First-principles data

C10Cl8 (#14), chlorine vacancy, 4e Wyckoff site, (x, y, z) = (0.25, 0.57, 0.26) | r2SCAN+rVV10 with HSE06 band edges | zero phonon line (hole capture at charge -1) 2.22 eV | relaxation energy (hole capture at charge -1) 0.37 eV | mean phonon energy (hole capture at charge -1) 96 meV | classical barrier to nonradiative capture (hole capture at charge -1) 2.31 eV | emission peak if radiative (hole capture at charge -1) 1.85 eV | emission width at 300 K (hole capture at charge -1) 0.46 eV
MoWLa2C3 (#8) | r2SCAN | interband ε2 (3 eV) 11 | interband ε2 (5 eV) 9.4
ScBiSe3 (#62), neutral selenium vacancy, selenium-rich environment | r2SCAN | defect formation energy 1.89 eV
monoclinic ZrO2, complex formed by a substitutional chlorine impurity at the oxygen site and a substitutional lanthanum impurity at the zirconium site | HSE06 | metastable transition level above valence band (+4/+3) 0.71 eV | metastable transition level below conduction band (+4/+3) 4.50 eV | metastable transition level above valence band (+3/+2) 0.30 eV | metastable transition level below conduction band (+3/+2) 4.91 eV | metastable transition level above valence band (+2/+1) 0.79 eV | metastable transition level below conduction band (+2/+1) 4.42 eV
GaInBa2O5 (#74), indium on the gallium site | r2SCAN with HSE06 band edges | transition level above valence band (+1/0) 0.04 eV | transition level below conduction band (+1/0) 2.87 eV
Fe2Pd6Ag (C2/m) | PBEsol | longitudinal speed of sound in a polycrystal 4.896 km/s | transverse speed of sound in a polycrystal 2.351 km/s | elastic Debye temperature 324.6 K
ZnSrOTe (#62) | r2SCAN | calculated least direct gap with spin-orbit coupling 2.29 eV
ScAgBaTe2Se (#63), selenium vacancy | DD-RSH-CAM (remark: further charges may be stable; By its imaginary polar vibration the perfect crystal would distort at 0 K, and these numbers are for the undistorted form) | transition level above valence band (+2/+1) 0.48 eV | transition level below conduction band (+2/+1) 0.95 eV | transition level above valence band (+1/0) 0.55 eV | transition level below conduction band (+1/0) 0.88 eV
K4SiO4 (#14), hole carriers | r2SCAN + SOC (remark: The holes are so heavy that they may hop rather than move in bands, which the calculation assumes) | Seebeck coefficient at 600 K (doping 1e+18 per cm³) 824 μV/K | Seebeck coefficient at 600 K (doping 1e+19 per cm³) 626 μV/K | Seebeck coefficient at 600 K (doping 1e+20 per cm³) 427 μV/K | Seebeck coefficient at 600 K (doping 1e+21 per cm³) 227 μV/K
Ni2YCaP2 (#164) | r2SCAN | wavelength (dip in reflectance) 390 nm | reflectance (dip in reflectance) 23 %
Pt2LaGe2 (#11) | r2SCAN | unscreened plasma energy of free electrons 4.39 eV | least unscreened plasma energy over polarisations 2.18 eV | lowest plasmon 13.22 eV | plasmonic quality −ε1/ε2 at 633 nm 0.23 | sunlight absorbed by an opaque piece 43 % | daylight through a 10 nm film 37 %
SiAsS (#2) | r2SCAN + SOC | undoped Seebeck coefficient (best conducting, 900 K) -359 μV/K | undoped Seebeck coefficient (second, 900 K) -6 μV/K | undoped Seebeck coefficient (third, 900 K) -159 μV/K
CsCl-type CdLu (#221) | r2SCAN | resistivity rise at 300 K 0.34 % per K | resistivity at 77 K 3.2 μΩ cm | resistivity of 8nm wire along best of three axes at 300 K 25 μΩ cm | current weighted mean free path at 300 K 8.0 nm | Drude lifetime at 300 K 12 fs | electronic thermal conductivity by Wiedemann Franz at 300 K 47 W/(m K)
Ni4EuB (#191) | r2SCAN (remark: One structure of this formula that might lie lower, EuNi4B (structure by analogy, space group Imma, with 36 atoms in its primitive cell), went uncalculated, so the energy above the hull may be too low) | energy above hull 0.0 meV/atom
AgNi(O2)2 (P-1) | r2SCAN+U | states at the Fermi level per eV per atom of its element (Ag 4d) 0.54 | states at the Fermi level per eV per atom of its element (Ni 3d) 0.081 | states at the Fermi level per eV per atom of its element (O 2p) 0.26
Ti4ON3 (#221), T = 300 K | r2SCAN | frequency below which heat is carried (50%) 140 cm-1 | frequency below which heat is carried (90%) 201 cm-1
Sc3BiTe2 (#139) | r2SCAN | resistivity rise at 300 K 0.35 % per K | resistivity at 77 K 9.1 μΩ cm | resistivity of 8nm wire along best of three axes at 300 K 48 μΩ cm | current weighted mean free path at 300 K 3.3 nm | Drude lifetime at 300 K 5.5 fs | electronic thermal conductivity by Wiedemann Franz at 300 K 16 W/(m K)
chalcopyrite Ga0.5Al0.5N, hole carriers | r2SCAN + SOC | Seebeck coefficient at 600 K (doping 1e+18 per cm³) 770 μV/K | Seebeck coefficient at 600 K (doping 1e+19 per cm³) 572 μV/K | Seebeck coefficient at 600 K (doping 1e+20 per cm³) 374 μV/K | Seebeck coefficient at 600 K (doping 1e+21 per cm³) 187 μV/K
Cu2BaSiTe4 (#23) | HSE06 + SOC | undoped conductivity over relaxation time (a, 300 K) 8.4e-06 ×10¹⁸ per Ω m s | undoped conductivity over relaxation time (a, 600 K) 0.0071 ×10¹⁸ per Ω m s | undoped conductivity over relaxation time (a, 900 K) 0.087 ×10¹⁸ per Ω m s | undoped conductivity over relaxation time (b, 300 K) 1.1e-05 ×10¹⁸ per Ω m s | undoped conductivity over relaxation time (b, 600 K) 0.0093 ×10¹⁸ per Ω m s | undoped conductivity over relaxation time (b, 900 K) 0.11 ×10¹⁸ per Ω m s
BaAu2SiSe3S (P1) | r2SCAN + SOC (remark: The undoped crystal's own electrons and holes change the coefficient by 10 μV/K or more up to 10¹⁸ per cm³ at 900 K, and the second set's often at heavier doping and lower temperature too. Those values hang on the gap, and on giving electrons and holes the same relaxation time. r2SCAN usually makes a gap too narrow. HSE06 gives these bands a gap of 1.41 eV) | undoped carriers of each sign (600 K) 1.5e+15 per cm³ | undoped carriers of each sign (900 K) 6.8e+16 per cm³
PaAc3K3S8 (#166) | r2SCAN+rVV10 | volume 31.9 Å³/atom
α-AgK2F4 | r2SCAN | Curie temperature 83 K | mean field temperature 336 K | Curie Weiss temperature 336 K | magnon bandwidth 447 meV; vs experiment: Curie temperature 26 K, Curie-Weiss temperature 26 K (α, layered perovskite)
Al3Ca2Ge (#166) | r2SCAN | resistivity times mean free path along worst axis 16.1 ×10⁻¹⁶ Ω m²
BaCaSi (Pnma) | r2SCAN | net moment 0.00 μB/atom